hybrid DFT (HSE06) gives CrMnKCl5 in C2/c, monoclinic a computed lowest direct bandgap of 3.14 eV. hybrid DFT (HSE06) gives V2O3 in P21/c, monoclinic a computed lowest direct bandgap of 2.38 eV. When V2O3 (C2/c) is measured, the band gap is 0.6 eV (at an unstated temperature). hybrid DFT (HSE06) gives C7H16NPSi in P21/m a computed lowest direct bandgap of 3.85 eV and a computed SOC-corrected band gap of 3.77 eV. hybrid DFT (HSE06) gives Na3BSe3 in P21/c, monoclinic a computed lowest direct bandgap of 3.29 eV, a density of 3.19 g cm⁻³ and an E_compound − E_competing phases of 15 meV/atom. DFT (r2SCAN) gives Sr3Pm2PuN6 in C2/m (remark: 4f levels left out) a computed lowest direct bandgap of 0.63 eV and a computed SOC-corrected band gap of 0.36 eV. hybrid DFT (HSE06) gives CoCuBaF6 in C2, monoclinic a computed lowest direct bandgap of 3.56 eV. r²SCAN+rVV10 gives As2Se2S in R-3m, rhombohedral a computed lowest direct bandgap of 0.61 eV. hybrid DFT (HSE06) gives AcNa2RbCl6 in R3, rhombohedral a computed lowest direct bandgap of 6.53 eV, a computed SOC-corrected band gap of 6.47 eV and a computed direct band gap with SOC of 6.47 eV. DFT (r2SCAN) predicts that Ba2CaF8 in Cm has a computed lowest direct bandgap of 1.34 eV. hybrid DFT (HSE06) predicts that HgAg2SiTe4 in I-42m, tetragonal has a computed lowest direct bandgap of 0.67 eV. hybrid DFT (HSE06) gives U3O7S in Pm a computed lowest direct bandgap of 2.26 eV. hybrid DFT (HSE06) gives ZrMo2O8 in P-3m1 a computed lowest direct bandgap of 4.69 eV and a computed SOC-corrected band gap of 4.59 eV. hybrid DFT (HSE06) gives CsNa2VSe4 in I-42m a computed lowest direct bandgap of 1.96 eV and a computed SOC-corrected band gap of 1.90 eV. hybrid DFT (HSE06) predicts that GaRuNbMg in F-43m, cubic has a computed lowest direct bandgap of 1.60 eV and a computed SOC-corrected band gap of 1.00 eV. hybrid DFT (HSE06) gives FeH3C4PO4 in Cc a computed lowest direct bandgap of 4.86 eV and a computed SOC-corrected band gap of 4.81 eV. DFT (r2SCAN) predicts that PaScGe2O8 in I-4m2, tetragonal has a computed lowest direct bandgap of 3.68 eV and a computed SOC-corrected band gap of 3.29 eV.